When orthorhombic KAgPd₂F₆ [Pmn2₁] is calculated with r²SCAN, the calculated E_g (direct) is 2.05 eV.
We ran r2SCAN+rVV10 on orthorhombic TiCl₃ [Immm] and found that its magnetization M is 0.00 Bohr magnetons per atom.
We ran rev-vdW-DF2 on a sheet of BP [P-6m2] (1 layer) and found that its energy of cleavage is 0.35 J/m^2.
When wurtzite CdTe is calculated with GGA-PBEsol, the single-crystal elastic constant C33 is 71.53 GPa, the single-crystal elastic constant C44 is 11.80 GPa, the ν_VRH is 0.352, the longitudinal acoustic velocity (polycrystalline average) is 3.219 km/s, the transverse elastic wave velocity in the polycrystal is 1.540 km/s and the Debye temperature from elastic constants is 158.8 K. When CdTe (F-43m) is measured, the Poisson's ratio is 0.4. When CdTe (cubic, F-43m) is measured, the Debye temperature is 160 K. When CdTe (zincblende, F-43m) is measured, the longitudinal speed of sound is 3.35 km/s and the transverse speed of sound is 1.7 km/s (300 K).
We ran r2SCAN+rVV10 on monoclinic AgFeCrO₅ [C2/c] and found that its largest atom-resolved magnetic moment is 3.50 μB, its magnetisation μ_0M is 0.00 T and its energy by which FM order is favored over the best competing order is -273 meV per magnetic atom.
When trigonal TaVN [P3m1] is calculated with DFT-LDA, the electronic DOS in a window of about ±0.2 eV centered on the Fermi energy is 0.451 states/eV per atom and the ⟨v_F⟩ is 4.810 10⁵ m/s.
When trigonal ordered Sc₀.₅Al₀.₅N [P3m1] (under biaxial strain of +1.2% in the (0001) plane) is calculated with GGA-PBEsol, the lattice parameter a is 3.367 Å, the lattice parameter c is 5.015 Å, the density ρ is 3.371 g/cm3, the average nearest-neighbor distance is 1.945 Å, the minimum first-shell coordination distance d_min of Al is 1.884 Å and the maximum distance from Al to its first-shell neighbors is 1.992 Å.
We ran r²SCAN on trigonal Ba₂LaAl₂NbO₉ [P3̄m1] and found that its density ρ is 6.43 g/cm3, its E_compound − E_competing phases is 48 meV atom⁻¹ and its cohesive energy is 6.46 eV per atom.
We ran r²SCAN on hexagonal ZnIn₂S₄ [P3m1] and found that its density ρ is 4.33 g/cm3. As measured, ZnIn2S4 ((III)a layered polytype, R3m) has a density of 4.42 g/cm³.
We ran r2SCAN with spin-orbit coupling on tetragonal CuZn₂GaTe₄ [I4̄2m] and found that its r2SCAN spin splitting at the conduction band minimum is 0.000 meV, its α_R (CBM, r2SCAN) is 0.01 eV Å and its valley splitting Δ_v of the valence band edge at the r²SCAN level is 0.000 meV.
When rhombohedral PdGeF₆ [R3̄] is calculated with GGA-PBE, the formation energy per atom is -1.90 eV per atom.
When rhombohedral NaNCS [R3m] is calculated with HSE06@PBE, the calculated E_g^dir is 5.387 eV.
We ran BSE on r2SCAN on CNOF5 [P1] and found that its N K-edge linear dichroism is 24.249 Mb and its Bethe-Salpeter exciton binding energy E_b of the first N 1s absorption peak is 10 eV.
When rock-salt KBr (at p = 1.5 GPa) is calculated with GGA-PBE, the ν_VRH is 0.310, the longitudinal acoustic velocity (polycrystalline average) is 3.351 km/s, the transverse elastic wave velocity in the polycrystal is 1.759 km/s and the Debye temperature from elastic constants is 180.1 K. Experiment gives KBr (Fm-3m) at ambient pressure a longitudinal speed of sound of 3.075 km/s (isotropic speed) and a Debye temperature of 173 K (from elastic constants). Experiment gives KBr (NaCl structure, Fm-3m) at ambient pressure a transverse speed of sound of 1.685 km/s (polycrystal, derived from elastic constants and density, VRH average). Experiment gives KBr (rocksalt, Fm-3m) at ambient pressure a Poisson's ratio of 0.3.
When trigonal NaSbF₆ [P312] is calculated with r²SCAN, the density ρ is 3.68 g/cm3, the E_compound − E_competing phases is -190 meV atom⁻¹ and the cohesive energy is 3.84 eV per atom.
When Be2Sb2O7 [P-1] is calculated with r²SCAN, the volume is 10.2 Å3/atom.
When rhombohedral BaSrNCl [R3m] is calculated with r2SCAN+rVV10, the calculated bandgap energy is 1.74 eV.
When scheelite-type KTcO₄ is calculated with LAK (remark: doubtful: it includes the strain energy of another functional's geometry), the formation energy per atom is -1.98 eV per atom. In the lab, it shows a formation enthalpy of -1035.1 kJ/mol, or -1.788 eV/atom (298 K).
We ran r²SCAN on NiAl2S4 [P3m1] and found that its formation energy per atom is -1.01 eV per atom.
We ran r²SCAN on orthorhombic AgGaS₂ [C222] and found that its magnetization M is 0.00 Bohr magnetons per atom.
We ran GGA-PBE on rhombohedral Ti₃HfCN₃ [R3m] and found that its volume is 10.3 Å3/atom.
We ran r2SCAN+rVV10 on orthorhombic CsCoSe₂ [Immm] and found that its largest atom-resolved magnetic moment is 2.26 μB, its magnetisation μ_0M is 0.00 T and its energy by which FM order is favored over the best competing order is -45 meV per magnetic atom.
When rhombohedral NaAsP₂Se₃S₃ [R3] (start: r²SCAN) is calculated with G0W0 from r2SCAN, the minimum direct gap from r²SCAN-based G₀W₀ is 2.98 eV and the minimum direct gap minus fundamental gap from G0W0 on top of r2SCAN is 0.48 eV.
We ran PBE bands matched to HSE06, with golden-rule ionisation and PBE phonon scattering in an energy-diffusion equation on 1e15 cm⁻³ doped GaAs of thickness 1 µm and found that its field giving 10⁴ impact ionizations per hole per centimeter is 0.296 MV/cm.